First-principles data

SrCu$_{2}$SeS in Cmcm, no. 63 was studied in r2SCAN, where its B/G equals 2.23, its longitudinal acoustic velocity equals 4.46 km/s, its transverse sound velocity equals 2.36 km/s, its average sound velocity equals 2.64 km/s, its θ$_{D}$ equals 293 K and its minimum phonon thermal conductivity equals 0.71 W/m·K.
Within r2SCAN, TiTaMoRu in F-43m (remark: metallic, and in good metals electrons carry most of the heat) is found to have a B/G of 2.39, a longitudinal acoustic velocity of 5.64 km/s, a transverse sound velocity of 2.92 km/s, an average sound velocity of 3.27 km/s, a θ$_{D}$ of 390 K and a minimum phonon thermal conductivity of 1.0 W/m·K.
Within r2SCAN, Sc$_{3}$TiNi$_{8}$ in R3m, no. 160 (remark: metallic, and in good metals electrons carry most of the heat) is found to have a B/G of 2.11, a longitudinal acoustic velocity of 6.27 km/s, a transverse sound velocity of 3.38 km/s, an average sound velocity of 3.77 km/s, a θ$_{D}$ of 476 K and a minimum phonon thermal conductivity of 1.3 W/m·K.
SrMnTa2N4 in Cmcm was studied in r2SCAN (remark: metallic, and in good metals electrons carry most of the heat), where its B/G equals 1.68, its longitudinal acoustic velocity equals 6.13 km/s, its transverse sound velocity equals 3.53 km/s, its average sound velocity equals 3.92 km/s, its θ$_{D}$ equals 511 K and its minimum phonon thermal conductivity equals 1.4 W/m·K.
CaTi2O4 in I41/a was studied in r²SCAN+U, where its B/G equals 4.13, its longitudinal acoustic velocity equals 7.21 km/s, its transverse sound velocity equals 3.09 km/s, its average sound velocity equals 3.49 km/s, its θ$_{D}$ equals 446 K and its minimum phonon thermal conductivity equals 1.4 W/m·K.
V$_{6}$W$_{5}$Mo in Immm, no. 71 was studied in r2SCAN (remark: metallic, and in good metals electrons carry most of the heat), where its B/G equals 4.12, its longitudinal acoustic velocity equals 5.15 km/s, its transverse sound velocity equals 2.20 km/s, its average sound velocity equals 2.49 km/s, its θ$_{D}$ equals 305 K and its minimum phonon thermal conductivity equals 0.90 W/m·K.
Ge(SeO$_{3}$)$_{2}$ in Pa-3, no. 205 was studied in r2SCAN, where its B/G equals 1.43, its longitudinal acoustic velocity equals 5.15 km/s, its transverse sound velocity equals 3.10 km/s, its average sound velocity equals 3.43 km/s, its θ$_{D}$ equals 432 K and its minimum phonon thermal conductivity equals 1.1 W/m·K.
ordered LaGe$_{0.5}$Si$_{1.5}$ in Imm2, no. 44 was studied in r2SCAN (remark: metallic, and in good metals electrons carry most of the heat), where its B/G equals 2.39, its longitudinal acoustic velocity equals 4.75 km/s, its transverse sound velocity equals 2.46 km/s, its average sound velocity equals 2.76 km/s, its θ$_{D}$ equals 291 K and its minimum phonon thermal conductivity equals 0.68 W/m·K.
Within r2SCAN, SrAgZn$_{2}$Ge in Imm2, no. 44 (remark: metallic, and in good metals electrons carry most of the heat) is found to have a B/G of 2.03, a longitudinal acoustic velocity of 4.06 km/s, a transverse sound velocity of 2.21 km/s, an average sound velocity of 2.47 km/s, a θ$_{D}$ of 268 K and a minimum phonon thermal conductivity of 0.63 W/m·K.
YbCoIn$_{5}$ in P4/mmm, no. 123 was studied in r2SCAN (remark: metallic, and in good metals electrons carry most of the heat), where its B/G equals 1.68, its longitudinal acoustic velocity equals 3.66 km/s, its transverse sound velocity equals 2.11 km/s, its average sound velocity equals 2.34 km/s, its θ$_{D}$ equals 249 K and its minimum phonon thermal conductivity equals 0.56 W/m·K. Experimentally, it has a Debye temperature of 216 K (single crystal, calorimetric, T^3 term of heat-pulse specific heat below about 6 K).
Ni$_{5}$VO$_{4}$(BO$_{3}$)$_{2}$ in Pmc2$_{1}$, no. 26 was studied in r²SCAN+U (remark: metallic, and in good metals electrons carry most of the heat), where its B/G equals 2.35, its longitudinal acoustic velocity equals 7.55 km/s, its transverse sound velocity equals 3.93 km/s, its average sound velocity equals 4.40 km/s, its θ$_{D}$ equals 623 K and its minimum phonon thermal conductivity equals 1.9 W/m·K.
Within r2SCAN, Ba4Au3In in Pmm2 (remark: metallic, and in good metals electrons carry most of the heat) is found to have a B/G of 2.63, a longitudinal acoustic velocity of 2.46 km/s, a transverse sound velocity of 1.23 km/s, an average sound velocity of 1.38 km/s, a θ$_{D}$ of 125 K and a minimum phonon thermal conductivity of 0.25 W/m·K.
Within r2SCAN, CrRhPd2 in No. 123 (remark: metallic, and in good metals electrons carry most of the heat) is found to have a B/G of 2.27, a longitudinal acoustic velocity of 5.31 km/s, a transverse sound velocity of 2.80 km/s, an average sound velocity of 3.13 km/s, a θ$_{D}$ of 384 K and a minimum phonon thermal conductivity of 1.0 W/m·K.
Within r2SCAN, Pr$_{2}$Ru$_{2}$O$_{7}$ (praseodymium ruthenate) in Fd-3m, no. 227 is found to have a B/G of 2.38, a longitudinal acoustic velocity of 6.65 km/s, a transverse sound velocity of 3.45 km/s, an average sound velocity of 3.86 km/s, a θ$_{D}$ of 490 K and a minimum phonon thermal conductivity of 1.4 W/m·K.
ZnNiMnO$_{4}$ in P4$_{1}$22, no. 91 was studied in r²SCAN+U, where its B/G equals 2.56, its longitudinal acoustic velocity equals 7.13 km/s, its transverse sound velocity equals 3.61 km/s, its average sound velocity equals 4.05 km/s, its θ$_{D}$ equals 557 K and its minimum phonon thermal conductivity equals 1.7 W/m·K.
Sc$_{6}$Ge$_{2}$Te$_{3}$Se in C2/m, no. 12 was studied in r2SCAN (remark: metallic, and in good metals electrons carry most of the heat), where its B/G equals 1.54, its longitudinal acoustic velocity equals 5.13 km/s, its transverse sound velocity equals 3.03 km/s, its average sound velocity equals 3.36 km/s, its θ$_{D}$ equals 350 K and its minimum phonon thermal conductivity equals 0.77 W/m·K.
Sc$_{6}$C$_{2}$AsSe$_{3}$ in C2/m, no. 12 was studied in r2SCAN (remark: metallic, and in good metals electrons carry most of the heat), where its B/G equals 1.42, its longitudinal acoustic velocity equals 6.58 km/s, its transverse sound velocity equals 3.97 km/s, its average sound velocity equals 4.39 km/s, its θ$_{D}$ equals 500 K and its minimum phonon thermal conductivity equals 1.2 W/m·K.
Within r²SCAN+rVV10, La$_{4}$AsTe$_{2}$S in P2/m, no. 10 (remark: metallic, and in good metals electrons carry most of the heat) is found to have a B/G of 1.84, a longitudinal acoustic velocity of 4.33 km/s, a transverse sound velocity of 2.43 km/s, an average sound velocity of 2.70 km/s, a θ$_{D}$ of 258 K and a minimum phonon thermal conductivity of 0.52 W/m·K.
La$_{2}$Pd$_{4}$InSi$_{3}$ in P-4m2, no. 115 was studied in r2SCAN (remark: metallic, and in good metals electrons carry most of the heat), where its B/G equals 3.00, its longitudinal acoustic velocity equals 4.74 km/s, its transverse sound velocity equals 2.28 km/s, its average sound velocity equals 2.56 km/s, its θ$_{D}$ equals 284 K and its minimum phonon thermal conductivity equals 0.72 W/m·K.
La2Ir4GeSb3 in P-4m2 was studied in r2SCAN (remark: metallic, and in good metals electrons carry most of the heat), where its B/G equals 3.22, its longitudinal acoustic velocity equals 4.22 km/s, its transverse sound velocity equals 1.98 km/s, its average sound velocity equals 2.22 km/s, its θ$_{D}$ equals 240 K and its minimum phonon thermal conductivity equals 0.60 W/m·K.
CrRh2Pt8 in C2/m was studied in r2SCAN (remark: metallic, and in good metals electrons carry most of the heat), where its B/G equals 2.55, its longitudinal acoustic velocity equals 4.50 km/s, its transverse sound velocity equals 2.29 km/s, its average sound velocity equals 2.56 km/s, its θ$_{D}$ equals 310 K and its minimum phonon thermal conductivity equals 0.83 W/m·K.
MnIr$_{3}$ in I4/mmm, no. 139 was studied in r2SCAN, where its B/G equals 1.72, its longitudinal acoustic velocity equals 5.22 km/s, its transverse sound velocity equals 2.98 km/s, its average sound velocity equals 3.32 km/s, its θ$_{D}$ equals 410 K and its minimum phonon thermal conductivity equals 1.1 W/m·K.
Within r2SCAN, AuAsF$_{6}$ in Ia-3, no. 206 is found to have a B/G of 8.74, a longitudinal acoustic velocity of 2.81 km/s, a transverse sound velocity of 0.88 km/s, an average sound velocity of 1.01 km/s, a θ$_{D}$ of 126 K and a minimum phonon thermal conductivity of 0.45 W/m·K.
Within r2SCAN, Mg2Pt3In in Cmmm (remark: metallic, and in good metals electrons carry most of the heat) is found to have a B/G of 2.14, a longitudinal acoustic velocity of 4.37 km/s, a transverse sound velocity of 2.34 km/s, an average sound velocity of 2.62 km/s, a θ$_{D}$ of 308 K and a minimum phonon thermal conductivity of 0.79 W/m·K.